First-principles data

r2SCAN gives triclinic ordered Cs0.5Li0.5AsO3 in P1, #1 a heat of formation of -1.7 eV/atom. PBEsol predicts that trigonal GaGeHSr in P3m1, #156 (biaxially strained by +3% in the (0001) plane) has a (0001) out-of-plane strain of -1.913 %. Measurements on O3PbTi (P4mm) at ambient pressure find a volume of 12.67 Å³/atom (158 K, diffraction). PBEsol predicts that tetragonal O3PbTi in P4mm, #99 (under 20 GPa pressure) has a volume of 11 A^3/atom. Experiment gives Si2ON2 (sinoite, Cmc21) a density of 2.84 g/cm³. r2SCAN predicts that Si2ON2 in Cc has a density of 2.96 g/cm^3, an energy relative to competing phases of 73 meV per atom and a cohesive energy of 6.11 eV/atom. PBEsol gives hexagonal Rh3W in P63/mmc, #194 a ρ_max/ρ_min over crystal directions of 1.21, an e-ph-limited resistivity at room temperature, minimised over current direction of 16.79 μΩ-cm, an electrical resistivity of a square nanowire 8 nm wide at room temperature of 22.7 μΩ-cm, an electron mean free time in the Drude model at room temperature of 12.4 fs, a DFT-PBEsol intraband plasma frequency of 4.56 eV and a phonon-limited electrical resistivity at 77 K from the Ziman formula of 2.30 μΩ-cm. r2SCAN+rVV10 gives hexagonal CuRbTe in P63/mmc, #194 a density of 5.07 g/cm^3, an energy relative to competing phases of 11 meV per atom and a cohesive energy of 3.17 eV/atom. r2SCAN gives tetragonal Na4O4Rh in I4/m, #87 a magnetization M of 0.0 Bohr magnetons per atom. PBEsol gives trigonal C3MoSi2 in P3m1, #156 a minimum optical phonon frequency ω_min at the Γ point (imaginary modes negative) of 119.5 1/cm. HSE06 gives tetragonal Ba3O5Si in I4/mcm, #140 a computed minimum direct band gap of 5.00 eV. r2SCAN predicts that orthorhombic InLa2Sn2 in Pbam, #55 has a density of 6.77 g/cm^3, an energy relative to competing phases of 59 meV per atom, a cohesive energy of 4.12 eV/atom and a N(EF) of 0.45 per eV per atom. PBEsol predicts that ScAlN2 in P3m1 has a modulus of rigidity (Hill average) of 62.43 GPa, a Young's modulus E in the Hill approximation of 166.0 GPa, a second-order elastic constant C11 of 271.6 GPa, a second-order elastic constant C12 of 126.5 GPa and a second-order elastic constant C13 of 133.0 GPa. PBE predicts that tetragonal CN2Th9 in I4/mmm, #139 has a heat of formation of -0.5 eV/atom. PBEsol gives TaRe2 in P-3m1 a second-order elastic constant C13 of 222.5 GPa, a second-order elastic constant C33 of 498.7 GPa, a second-order elastic constant C44 of 143.1 GPa, an isotropically averaged Drude plasma energy of 8.174 eV, a Drude ħω_p (ab-plane component) of 8.394 eV and a ħω_p,c of 7.715 eV. HSEsol predicts that rhombohedral KPSn in R-3m, #166 has a volume of 29 A^3/atom. PBEsol gives rhombohedral C2SiTa in R3m, #160 a minimum optical phonon frequency ω_min at the Γ point (imaginary modes negative) of 136.9 1/cm. r2SCAN predicts that tetragonal HgNa2S2 in I4/mmm, #139 has a volume of 26 A^3/atom. r2SCAN+rVV10 predicts that KTaSe3 in Pna21 has a density of 5.60 g/cm^3, an energy relative to competing phases of -4 meV per atom, a cohesive energy of 4.57 eV/atom and a N(EF) of 0.17 per eV per atom. r2SCAN gives trigonal BaCu2LiSb2 in P-3m1, #164 a magnetization M of 0.0 Bohr magnetons per atom. PBEsol gives hexagonal Cu6Ir3Pt in P-6m2, #187 (under 6 GPa pressure) a volume change of -2.451 %. r2SCAN gives MnHf3CN3 in Pm-3m (remark: the magnetic order is undecided) a largest atomic magnetic moment of 3.93 Bohr magnetons, a Js of 0.56 T, an absolute DOS spin polarization at EF of 12 % and an energy advantage of parallel spin alignment over the best alternative arrangement of 1 meV per magnetic atom. PBEsol+DMFT at 600 K with J = 0.45 eV, paramagnetic gives orthorhombic BMg2NiO5 in Pbam, #55 (j: 0.45, double counting: following, kelvin: 600) a DMFT bandgap Eg in the PM phase of 0.4 eV, a maximum single-axis long-lived local moment of the paramagnetic phase from DMFT of 0.9 Bohr magnetons and a largest instantaneous local magnetic moment along one axis from DMFT of 1.25 Bohr magnetons. PBEsol, for one domain at 0 K predicts that hexagonal CuNd3S7Sn in P63, #173 has a magnitude of the longitudinal piezoelectric coefficient d33 along c of 36.3 pC/N. PBE predicts that the (110) tetragonal O2Sn surface in I-42d, #122 (thickness t = 8.3 Å) has a nearest-neighbor distance averaged over all atoms of 1.966 angstrom, a vertical distance between the film's topmost and bottommost nuclei of 4.563 angstrom and a closest atom–atom distance of 1.943 angstrom. r2SCAN+rVV10 predicts that rhombohedral LuS2Tl in R-3m, #166 (remark: without LO-TO splitting) has a top zone-centre optical mode of 288 1/cm.